Computed values

* AgAlGeSe4 [I-4], at 600 K: r2SCAN+rVV10 lattice thermal conductivity along the a axis 0.87 W/m-K, phonon thermal conductivity along b 0.87 W/m-K, lattice thermal conductivity along [001] 0.92 W/m-K
* Sr$_3$Co$_2$TiO$_9$ [#5]: r2SCAN+U volume dependence of the magnetic moment, ∂ln m/∂ln V 0.26, bulk modulus 134 GPa
* I$\bar{4}$2d CuGaSe$_2$(110) with a F$\bar{4}$3m AgI(110) overlayer: r2SCAN+rVV10 with HSE06 band edges valence-band offset (film minus the substrate) -0.439 eV, conduction-band offset (film minus the substrate) 0.473 eV
* Mn$_2$IBrCl$_2$ [#160]: r2SCAN+U+rVV10 shortest Mn–Cl distance 2.59 Å, shortest Mn–Br distance 2.70 Å, shortest Mn–I distance 2.86 Å
* BaRhSn4 [Pmma], (101) surface: r2SCAN surface energy σ 0.3 J/m²
* CuSiO$_3$ [#51], biaxial ε$_∥$ = -0.5%, (001) plane: r2SCAN+D3(BJ) (remark: not the ground state) a-axis length 8.556 Å, b 2.815 Å, lattice parameter c 4.652 Å, D$_{calc}$ 4.139 g/cm3, average nearest-neighbour interatomic distance 1.682 Å, shortest O nearest-neighbour distance 1.615 Å [lab value: CuSiO3 (orthorhombic, CuGeO3 type, Pmma): a = 8.774, b = 2.833, c = 4.636 Å (powder, standard setting, X-ray diffraction, on the paper's own axes)]
* Fe2Pd8Pt [Immm]: r2SCAN Fe magnetic moment 3.55 Bohr magnetons, Pt magnetic moment 0.29 Bohr magnetons
* LaFeIrO6 [P312]: r2SCAN+U slope of E$_g$ versus pressure -6.5 meV/GPa, theoretical V(dE_g/dV) 0.88 eV, theoretical derivative of the smallest direct gap with respect to ln V 1.55 eV, volume dependence of the magnetic moment, ∂ln m/∂ln V 0.23, bulk modulus 135 GPa
* MgSnSi2O6, sheet, two layers, parallel, Sn over Mg: r2SCAN+D3(BJ) binding energy per unit area between the two layers 0.363 J/m²
* BaAg2SnSe4 [I222]: r2SCAN+rVV10 bulk modulus divided by modulus of rigidity 2.46, longitudinal wave speed c$_L$ 3.12 km/s, v$_t$ 1.60 km/s, Debye sound velocity v$_D$ 1.80 km/s, Debye temperature 176 K, minimum lattice thermal conductivity 0.38 W/m-K [lab value: longitudinal speed of sound 2736 m/s, or 2.736 km/s, transverse speed of sound 1444 m/s, Debye temperature 160 K (polycrystal, calorimetric, Cp/T against T^2)]
* CsNaMgTe$_2$ [#12]: HSE06 theoretical direct band gap 2.85 eV, theoretical E$_{gap}$ with SO coupling 2.64 eV, theoretical smallest same-k valence-to-conduction gap with SOC 2.64 eV
* Ag$_5$InTe$_6$ [#12]: r2SCAN+rVV10 shortest Ag–Te distance 2.78 Å, shortest In–Te distance 2.92 Å
* β-(Al$_x$Ga$_{1-x}$)$_2$O$_3$ (x = 0.125)–β-AlGaO$_3$ heterointerface on a (010) β-Al$_{0.25}$Ga$_{1.75}$O$_3$ substrate: a dielectric-dependent hybrid + spin-orbit coupling conduction-band offset (second layer minus the first layer) 0.840 eV, theoretical bandgap of the first layer 5.31 eV, theoretical bandgap of the second layer 6.19 eV
* C$_{12}$H$_{32}$S$_2$Si$_4$ [#2]: r2SCAN+rVV10 electron density-of-states effective mass 2.0 m_0, effective DOS N$_c$ (T = 300 K) 6.9e+19 cm⁻³, energy separation between the two lowest conduction bands 0.27 eV, hole effective mass 4.7 m_0, m$_{dh}$* 8.5 m_0, effective density of states at the valence band edge at 300 K 6.2e+20 cm⁻³
* La$_2$Ir [#62]: revTPSS ΔE$_f$ -0.4 eV atom⁻¹
* YMoN$_3$ [#15]: r2SCAN+rVV10 D$_{calc}$ 5.25 g/cm3, E$_{hull}$ (compound itself excluded from the hull) -34 meV/atom, atomisation energy per atom 6.10 eV atom⁻¹
* RbAs$_2$S$_4$ [#2]: r2SCAN+rVV10 centre of gravity of the occupied S 3p states with respect to the top of the valence band -2.63 eV
* KAgSn$_3$ [#107], neutral tin vacancy, μ_Sn at the Sn-rich limit: r2SCAN+rVV10 energy of formation 0.8 eV
* Ca$_2$PtAg [#11]: r2SCAN ratio of absorption cross-section to particle volume for a small sphere suspended in water at wavelengths of 400 to 700 nm 25 μm²/μm³, ratio of absorption cross-section to particle volume for a small sphere suspended in water at wavelengths of 700 to 1350 nm 8.2 μm²/μm³
* (11$\bar{2}$0) Ho$_3$CuSiS$_7$ surface [#173], terminated by Ho (out of HoS), with Ho, S (out of HoS) and S beneath, from the bulk band edges: r2SCAN (remark: 4f levels left out) surface ionisation energy 4.3 eV
* Ag$_2$SiO$_3$ [#19]: G0W0 with the Bethe-Salpeter equation (from r2SCAN) theoretical optical band gap (G0W0-BSE) 2.06 eV, lowest direct excitonic transition energy from G₀W₀ and the Bethe–Salpeter equation 2.06 eV, theoretical binding energy of the exciton associated with the optical gap 0.28 eV
* Co$_5$B$_2$P [#140]: r2SCAN + spin-orbit coupling μ$_{orb}$ of P (spins ∥ c) 0.002 Bohr magnetons, m$_{orb}$(P) for M ∥ a 0.001 Bohr magnetons
* Rb$_2$Be$_2$Si$_2$O$_7$ [#34], p-type conduction: r2SCAN + spin-orbit coupling Seebeck coefficient at 600 K and a carrier concentration of 1e+18 cm⁻³ 759 μV/K, Seebeck coefficient at 600 K and a carrier concentration of 1e+19 cm⁻³ 560 μV/K, Seebeck coefficient at 600 K and a carrier concentration of 1e+20 cm⁻³ 364 μV/K, Seebeck coefficient at 600 K and a carrier concentration of 1e+21 cm⁻³ 178 μV/K
* neodymium nickel silicide NdNi2Si2 [I4/mmm, tetragonal], (001) face, half a layer of Nd termination above Si: r2SCAN shift of the outer Nd atoms toward the vacuum, relative to the slab midplane -0.25 Å
* La$_4$Bi$_2$SbP [#10]: HSE06 theoretical E$_{gap}$ with SO coupling 0.00 eV
* CuSn [#62]: r2SCAN density of states at the Fermi level with spin-orbit coupling 0.30 per eV per atom
* ZnSn(BO$_3$)$_2$ [#148]: r2SCAN C$_{15}$ 15.8 GPa
* CH$_3$N$_3$O$_2$Se [#2], (010) in-plane biaxial strain of +1.6%, no out-of-plane cell relaxation: HSE06+D3 theoretical band gap 5.1 eV
* In24WAs7Te24 [Cm]: HSE06 theoretical direct band gap 0.56 eV
* I$\bar{4}$2d SiO$_2$(101) covered by Pmmn Cu$_3$Al(100): r2SCAN+rVV10 minimum interfacial distance 1.80 Å, interfacial dipole energy -0.19 eV
* BaPd$_4$Sn$_2$ [#140]: r2SCAN average volume per atom 21 Å³/atom
* Zr8Pt2AgAu [I4/mmm], -1.6% biaxial strain in the (100) plane: PBEsol lowest zone-center optical phonon frequency (negative if imaginary) 30.05 1/cm